Calculated properties

Formula & Symmetry & Case & Functional & Volume [Å³ per atom] & lab value \\
\hline
TaW₂Ru & F-43m & - & r²SCAN & 15.8 & - \\
Au₄MoTe₄ & P-1 & - & r²SCAN+rVV10 & 24.5 & - \\
Zr₄ZnSnC₂ & P-6m2 & - & r²SCAN & 17.6 & - \\
Sr₈AgZn₂ & Cm & - & r²SCAN & 43.1 & - \\
Pd₃Zn₅ & P4/mmm & - & GGA-PBEsol & 13.7 & - \\
Eu₃PbO & Pm-3m & - & r²SCAN & 25.5 & - \\
ordered Ga₀.₅Al₀.₅As₀.₅Sb₀.₅ & Pmm2 & -0.5% biaxial strain in the (001) plane & LAK & 27.0 & - \\
Y₂UN₃ & Immm & - & r²SCAN & 14.7 & - \\
Lu₀.₆₂₅Sc₀.₃₇₅VO₄ & I4₁/amd & disordered solid solution & r²SCAN & 12.4 & - \\
Au₂ZnIn₂ & Pmmn & - & r²SCAN & 20.4 & - \\
Ba2SrZn2Ga2 & R-3m & - & r²SCAN+rVV10 & 32.1 & - \\
TiMn₂C₂ & R-3m & - & r²SCAN & 10.2 & - \\
GaAl₂BN₄ & I-42m & - & rMS-RPBEl & 9.5 & - \\
ScIn₂S₄ & Imma & - & r²SCAN & 23.4 & - \\
TiCu₂Al & Fm-3m & - & EAM (force field) & 14.5 & volume = 13.66 Å³/atom (diffraction) \\
Y₃VO₆ & Cmc2₁ & - & r²SCAN+U & 13.4 & - \\
BaMgVF6 & P-31c & - & r²SCAN+U & 15.6 & - \\
C₂H₁₂ClNNa₂O₈P₂ & P2₁/m & - & r²SCAN+rVV10 & 9.9 & volume = 10.29 Å³/atom (298 K, diffraction) \\
YRu & P6₃/mmc & - & PET-OMat-S (machine-learned potential) & 23.2 & - \\
Sr₃Ca₁₂Mg & P4/mmm & - & r²SCAN & 43.9 & - \\
Ti₆AlSiC₄ & P-6m2 & - & vdW-DF2 & 13.0 & - \\
HfV5 & Cmmm & - & HSE & 14.7 & - \\
AuS & Fm-3m & - & vdW-DF3-opt2 & 17.9 & - \\
LaZrSbO₆ & P312 & - & HSE & 14.4 & - \\
KSn₅Br₁₁ & C2/m & - & r²SCAN+rVV10 & 33.2 & - \\
ordered ZnSe₀.₅Te₀.₅ & P3m1 & - & PBEsol+D3 & 24.3 & - \\
Ti₈C₄O₃ & C2/m & - & r²SCAN & 10.5 & - \\
Hf₂HgI₂Br₂ & C2/m & - & r²SCAN & 32.5 & - \\
ScCuIn₂ & I4/mmm & - & r²SCAN & 19.4 & - \\
Fr₄CoO₄ & C2/m & - & r²SCAN+U+rVV10 & 24.4 & - \\
MgSnBi₂ & I-42d & - & MACE-MPA-0 (machine-learned potential) & 38.7 & - \\
CoGaAl & Cmcm & - & r²SCAN & 14.6 & - \\